With r2SCAN + SOC, we obtain for Au3NbTe2Se2 (Cmm2) (remark: The undoped crystal's own electrons and holes change the coefficient by 10 μV/K or more up to 10¹⁸ per cm³ at 900 K, and the second set's often at heavier doping and lower temperature too. Those values hang on the gap, and on giving electrons and holes the same relaxation time. r2SCAN usually makes a gap too narrow. HSE06 gives these bands a gap of 1.46 eV) a relaxation-time-normalized electrical conductivity of the undoped crystal at 600 K of 0.00018 ×10¹⁸ per Ω m s and a relaxation-time-normalized electrical conductivity of the undoped crystal at 900 K of 0.011 ×10¹⁸ per Ω m s.

Calculations on a neutral Ir-on-Sc antisite (next to 1 Cu, 4 Ir, 3 Mg and 6 Sc) in MgSc4Ir2Cu (R-3m) (32-atom cell) with r2SCAN meta-GGA yield a density of states within about 0.4 eV of the Fermi energy of 0.597 states/eV per atom.

Calculations on PuH2Cl (R-3m) with HSE06 hybrid DFT yield a calculated E_gap of 3.24 eV.

With r2SCAN meta-GGA, we obtain for Gd3Mg2AlSi2O12 (I41/acd) a mean atomic volume of 11.4 Å3/atom.

Calculations on MgMnO2 (P4/mmm) with HSE12s (remark: not the ground state) yield a largest on-site spin moment of 4.461 Bohr magnetons.

With N12, we obtain for GaIn5As3Sb3 (Pmm2) (uniaxial strain ε = +3.6% along [100]) an energy relative to the unstrained structure of 7.513 meV atom⁻¹ and a σ (uniaxial, tension positive) of 2.174 GPa.

With r2SCAN+rVV10, we obtain for the (10-1) surface plane of C6H12Ga4O18P6 (P-1) (outermost layer half a layer of O, subsurface half a layer of H, half a layer of H, half a layer of O and CO) a height of occupied surface states above the valence-band maximum (VBM) of 1.26 eV, an unoccupied surface-state position below the conduction band edge of 0.63 eV and a scalar surface stress ½ Tr f (positive if tensile) of 1.0 N/m.

Calculations on U2Rh2Sn (P4/mbm) (+4.5% (001) biaxial strain) with GGA-PBEsol yield an a-axis length of 7.870 Å, a lattice parameter c of 3.288 Å, a calculated density of 13.05 g/cm^3, an avg. NN distance r_NN of 2.828 Å, a shortest center-to-vertex distance in the U coordination polyhedron of 2.767 Å and a distance from U to its farthest first-shell neighbor of 2.890 Å. Measurements on unstrained U2Rh2Sn (P4/mbm) find a = 7.534 Å (X-ray diffraction).

With r2SCAN+U, we obtain for Bi16Ni7MoO48 (C2/m) (remark: the magnetic order is undecided) a net magnetization of 0.03 μ_B/atom.

With GGA-PBEsol, we obtain for ordered Cs0.5K2.5As (P3m1) a ΔH_f of -0.31 eV/atom.

With r2SCAN meta-GGA, we obtain for Ca3Mg2Al (P4/mmm) a mean atomic volume of 29.2 Å3/atom.

Calculations on niobium tin carbide MAX phase with r2SCAN meta-GGA yield a C_abs/V of a small sphere in water (400–700 nm) of 15 μm²/μm³ and a C_abs/V of a small sphere in water (700–1350 nm) of 5.1 μm²/μm³.

With r2SCAN meta-GGA, we obtain for Sc5Tl6 (Immm) a Sc 3d partial density of states at the Fermi level per eV per Sc atom of 0.78, a Tl 6s partial density of states at the Fermi level per eV per Tl atom of 0.030 and a Tl 6p partial density of states at the Fermi level per eV per Tl atom of 0.22.

With DFT-LDA, we obtain for GaAl2P3 (Cmc21) a ΔH_f of -0.53 eV/atom.

Calculations on TaNbMn2 (P4/mmm) with PBEsol + SOC yield an energy of the highest-frequency phonon mode of 37 meV.

With r2SCAN+rVV10, we obtain for Nb (110)/cubic CdS (110) (remark: this method failed a lab check: work of separation) a W_sep of 2.39 J/m2.

Calculations on LaPt5Ga2 (Immm) with r2SCAN meta-GGA yield a real permittivity ε′ at 633 nm of 1.4 and an imaginary part of the dielectric function at 633 nm of 25.

Calculations on BaZrN2 (001)/GaAs (100) with r2SCAN+rVV10 yield a W_sep of 1.33 J/m2, a shortest interfacial contact distance of 1.95 Å and an interfacial dipole of -3.52 eV.

Calculations on ordered Sr0.5Ca1.5Si (Pmc21) with r2SCAN + SOC (remark: The undoped crystal's own electrons and holes change the coefficient by 10 μV/K or more up to 10¹⁸ per cm³ at 600 K and up to 10¹⁹ at 900 K, and the second set's often at heavier doping and lower temperature too. Those values, of which some even have their sign reversed, hang on the gap, and on giving electrons and holes the same relaxation time. r2SCAN usually makes a gap too narrow. HSE06 gives these bands a gap of 0.81 eV) yield an intrinsic Seebeck coefficient along the a axis at 600 K of -512 μV K⁻¹, an intrinsic Seebeck coefficient along the a axis at 900 K of -350 μV K⁻¹, a S_b (undoped, 600 K) of -494 μV K⁻¹, a S_b (undoped, 900 K) of -389 μV K⁻¹, a c-axis Seebeck coefficient α_c (undoped, T = 600 K) of 226 μV K⁻¹ and a c-axis Seebeck coefficient α_c (undoped, T = 900 K) of 45 μV K⁻¹.

With r2SCAN+rVV10, we obtain for Bi2O2S (Pnnm) a net magnetization of 0.00 μ_B/atom.

With r2SCAN meta-GGA, we obtain for Y2CmN3 (P-3m1) a M_tot of 7 μB per formula unit, a saturation magnetization of 0.90 T and a spin polarization P at the Fermi energy of 94 %.

Calculations on the (11-20) surface plane of anti-CdCl2-type cesium oxide (thickness t = 6.2 Å) with DFT-LDA yield a VBM depth below vacuum of 2.69 eV.

Calculations on lanthanum tantalate (C2/c) with HSEsol, of the electrons alone, at long wavelengths yield a real part of the refractive index of 2.037 and a Δn of 0.104.

Calculations on Ag2FeSnS4 (Fmm2) with r2SCAN meta-GGA yield a calculated widest gap in the density of states around E_F of 0.322 eV and a calculated electronic gap between occupied and empty levels of 0.322 eV.

Calculations on Ba3ScRhBi4 (Cm) with r2SCAN meta-GGA yield a calculated density of 7.34 g/cm^3, a decomposition energy (negative if stable) of 59 meV atom⁻¹, a cohesive energy E_c of 3.69 eV/atom and a total density of states (TDOS) at E_F of 0.34 per eV per atom.

Calculations on Pd5Au4 (C2/m) with r2SCAN meta-GGA yield a minimum Pd–Au interatomic distance of 2.79 Å.

With r2SCAN+rVV10, we obtain for CuMnOSe (P-3m1) a mean atomic volume of 15.5 Å3/atom.

Calculations on dicalcium manganate (Cmce) with r2SCAN+U yield a bulk elastic modulus of 155 GPa.

With r2SCAN, of the electrons alone, at long wavelengths, we obtain for Tl3TaO4 (P63) a Δn of 0.047 and a real part of the refractive index of 1.938.

Calculations on NiPtS4 (P2/m) with r2SCAN+rVV10 yield an rms displacement of S along the a axis at 298 K of 0.082 Å, an RMS atomic displacement (S, b axis, 298 K) of 0.079 Å and a root-mean-square displacement of sulfur along the c axis at 298 K of 0.104 Å.

With r2SCAN+rVV10, we obtain for TlLaBr (P-3m1) an energy above hull (E_hull) of 64 meV atom⁻¹, a cohesive energy E_c of 3.98 eV/atom, a calculated density of 7.09 g/cm^3 and a formation energy with SOC of -1.326 eV/atom.

With r2SCAN meta-GGA, we obtain for CaLa2Rh4Sn3 (P-4m2) a mean ε2 over 800–2500 nm (interband only, no Drude term) of 29.